Computed values

Formula, Space group, Case, Method, Result, experiment
B4As3N, P-43m, -, PET-OMAD-S (machine-learned potential), longitudinal sound speed in the polycrystalline material 8.315 km/s; shear sound speed (polycrystalline) 5.150 km/s; Debye characteristic temperature from elastic data 750.0 K, -
ordered Mg0.5Zn0.5Se2C2N2, R3, -, r²SCAN, ε_∞ 3.24; lowest optical phonon frequency at Γ 32 1/cm; maximum phonon frequency ω_max at Γ (with NAC) 2202 1/cm, -
KRh2P2, I4/mmm, -, r2SCAN+rVV10, magnetic moment per atom 0.00 μB/atom, -
Na, Im-3m, at 4 GPa, EAM (force field), mean atomic volume 30.1 Å³/atom, "Na (Im-3m) at ambient pressure: volume = 37.98 Å³/atom (78 K, diffraction)"
CsCa(OH)3, P63/m, -, r²SCAN, formation energy per atom -1.80 eV atom⁻¹, -
NaSn2N3, Cmc21, -, r2SCAN+rVV10, magnetic moment per atom 0.00 μB/atom, -
CuV2O6 (copper(II) metavanadate), I4122, -, r2SCAN+U, magnetic moment per atom 0.11 μB/atom, -
Sc3InB, Pm-3m, in the Sc3InN lattice, r²SCAN, lowest zone-center optical phonon frequency (negative if imaginary) 143.2 1/cm; electron-phonon interaction constant lambda 0.649; electron mean free path at 300 K 2.394 nm, -